Calculated properties

| compound | symmetry | system | method | remark | result | lab value |
|---|---|---|---|---|---|---|
| HfVF6 (hafnium vanadium fluoride) | Fm-3m | - | r2SCAN | - | mass per unit volume 4.253 g cm⁻³; ⟨dNN⟩ 2.008 Å; lattice parameter a 8.125 Å; avg. NN distance at the V site (6 neighbors) 2.062 Å | a = 8.042 Å (diffraction) |
| (SF3)(BF4) | P21/m | - | r²SCAN+rVV10 | - | mass per unit volume 2.35 g cm⁻³; formation energy with respect to competing phases 19 meV/atom; cohesive energy 4.10 eV/atom | - |
| GaSnO3 (gallium tin oxide) | P-31m | - | r2SCAN | - | mass per unit volume 5.34 g cm⁻³; formation energy with respect to competing phases 147 meV/atom; cohesive energy 4.66 eV/atom | - |
| intermetallic CaRhIn4 | Pmma | - | r2SCAN | - | mass per unit volume 7.24 g cm⁻³; formation energy with respect to competing phases -6 meV/atom; cohesive energy 3.38 eV/atom; DOS at the Fermi level 0.21 per eV per atom | - |
| Ca3In2As4 (calcium indium arsenide) | C2/m | - | HSE06 | - | mass per unit volume 4.248 g cm⁻³; ⟨dNN⟩ 2.725 Å; lattice parameter a 14.23 Å; lattice parameter b 4.225 Å; c-axis lattice parameter 10.84 Å; cell angle beta (conventional cell) 128.8 degrees | Ca3In2As4 (orthorhombic): density 4.69 g/cm³ (calculated from X-ray cell) |
| Ti4InPb | C2/m | 2 + 2 superlattice | r2SCAN | - | mass per unit volume 7.558 g cm⁻³; ⟨dNN⟩ 2.877 Å; lattice parameter a 13.55 Å; lattice parameter b 3.840 Å; c-axis lattice parameter 8.675 Å; cell angle beta (conventional cell) 90.16 degrees | - |
| Cs2BaTiSe5 (cesium barium titanium selenide) | P21 | - | rev-vdW-DF2 | - | mass per unit volume 4.95 g cm⁻³; formation energy with respect to competing phases 8 meV/atom | - |
| InF (indium fluoride) | R3m | - | optB86b-vdW | - | mass per unit volume 5.18 g cm⁻³ | - |
| KLu2NbO6 (potassium lutetium niobium oxide) | P21/c | - | PBEsol | - | mass per unit volume 7.015 g cm⁻³; ⟨dNN⟩ 2.054 Å; lattice parameter a 5.405 Å; lattice parameter b 5.508 Å; c-axis lattice parameter 10.36 Å; cell angle beta (conventional cell) 117.5 degrees | - |
| NbRuSi (niobium ruthenium silicide) | Ima2 | - | r2SCAN | - | mass per unit volume 8.40 g cm⁻³; formation energy with respect to competing phases 20 meV/atom; cohesive energy 6.51 eV/atom; DOS at the Fermi level 0.63 per eV per atom | - |
| LiNi9O10 (lithium nickel oxide) | P-1 | - | r2SCAN | - | mass per unit volume 6.51 g cm⁻³; formation energy with respect to competing phases 11 meV/atom; cohesive energy 4.83 eV/atom; DOS at the Fermi level 0.30 per eV per atom | - |
| NaCl-type ScAs | - | - | r2SCAN | - | mass per unit volume 4.85 g cm⁻³; formation energy with respect to competing phases -408 meV/atom; cohesive energy 5.04 eV/atom; DOS at the Fermi level 0.11 per eV per atom | cohesive energy 227 kcal/mol (six-coordinate structure) |
| intermetallic Nb3WMo | I4mm | - | r²SCAN+rVV10 | - | mass per unit volume 11.00 g cm⁻³; formation energy with respect to competing phases 10 meV/atom; cohesive energy 6.98 eV/atom; DOS at the Fermi level 0.68 per eV per atom | - |
| AgMgAuGeTe4 | I-4 | - | r2SCAN | - | mass per unit volume 5.99 g cm⁻³; cohesive energy 2.91 eV/atom | - |
| InVO4 | I41/amd | - | r2SCAN | - | mass per unit volume 5.20 g cm⁻³ | InVO4 (phase not stated): density 4.61 g/cm³ (crystalline phase) |
| intermetallic YZr3Al8 | R3m | - | r2SCAN | - | mass per unit volume 4.40 g cm⁻³; formation energy with respect to competing phases 22 meV/atom; cohesive energy 4.74 eV/atom; DOS at the Fermi level 0.40 per eV per atom | - |
| Nd4Ga2O9 | P21/c | - | HSE06 | - | mass per unit volume 6.12 g cm⁻³; formation energy with respect to competing phases 2 meV/atom | - |
| YVI5 (yttrium vanadium iodide) | C2/m | - | r²SCAN+U+rVV10 | - | mass per unit volume 4.83 g cm⁻³; formation energy with respect to competing phases 23 meV/atom | - |
| amorphous In60Ga35Sn5 oxide | - | - | r²SCAN+rVV10 | a learned potential made the glass | dens. 6.46 g cm⁻³ | - |
| K2GeSb2 | Ibam | - | r²SCAN+rVV10 | - | mass per unit volume 3.60 g cm⁻³; formation energy with respect to competing phases 60 meV/atom; cohesive energy 2.69 eV/atom | - |
| Pt5Co2SiGe3 | P3m1 | - | PBEsol | - | mass per unit volume 13.65 g cm⁻³; ⟨dNN⟩ 2.434 Å; lattice parameter a 3.941 Å; c-axis lattice parameter 12.12 Å; mean radius of the first coordination shell around the platinum site 2.821 Å | - |
| Cd3HgS3Te | Pc | - | r2SCAN | - | mass per unit volume 5.702 g cm⁻³; ⟨dNN⟩ 2.582 Å; lattice parameter a 6.996 Å; lattice parameter b 7.414 Å; c-axis lattice parameter 11.04 Å; cell angle beta (conventional cell) 129.2 degrees | - |
| Mo2Al | P-3m1 | - | r2SCAN | - | mass per unit volume 7.91 g cm⁻³; formation energy with respect to competing phases 91 meV/atom; cohesive energy 5.13 eV/atom; DOS at the Fermi level 0.47 per eV per atom | - |
| CoMoTe4 (cobalt molybdenum telluride) | P63/mmc | - | r²SCAN+rVV10 | - | mass per unit volume 7.55 g cm⁻³; formation energy with respect to competing phases 38 meV/atom; cohesive energy 3.71 eV/atom; DOS at the Fermi level 0.26 per eV per atom | - |
| KNbTe2 (potassium niobium telluride) | P31m | - | r²SCAN+rVV10 | - | mass per unit volume 5.50 g cm⁻³; formation energy with respect to competing phases 56 meV/atom; cohesive energy 3.95 eV/atom | - |
| Cu2ZnGeTe4 | I-42m | - | r2SCAN | - | mass per unit volume 5.92 g cm⁻³; formation energy with respect to competing phases 12 meV/atom; cohesive energy 3.01 eV/atom; DOS at the Fermi level 0.04 per eV per atom | density 6.067 g/cm³ (stannite, 300 K, X-ray) |
| Sc2SnTe4 | R-3m | - | vdW-DF3-opt2 | - | mass per unit volume 5.62 g cm⁻³; formation energy with respect to competing phases 68 meV/atom | - |
| Ca2YP (calcium yttrium phosphide) | P4/nmm | - | r²SCAN+rVV10 | - | mass per unit volume 2.51 g cm⁻³; formation energy with respect to competing phases 45 meV/atom; cohesive energy 3.98 eV/atom; DOS at the Fermi level 0.62 per eV per atom | - |
| Ni4Pt3 | R3 | - | r2SCAN | - | mass per unit volume 15.1 g cm⁻³ | - |
| TlFe3Te3 (thallium iron telluride) | P21/m | - | r2SCAN | - | mass per unit volume 7.35 g cm⁻³ | - |
| intermetallic CsRb2In6 | I4/mmm | - | r2SCAN | - | mass per unit volume 4.37 g cm⁻³; formation energy with respect to competing phases 53 meV/atom; cohesive energy 2.07 eV/atom; DOS at the Fermi level 0.08 per eV per atom | - |
| C15 Laves phase CeMg2 | - | - | r2SCAN | - | mass per unit volume 3.78 g cm⁻³ | density 3.907 g/cm³ |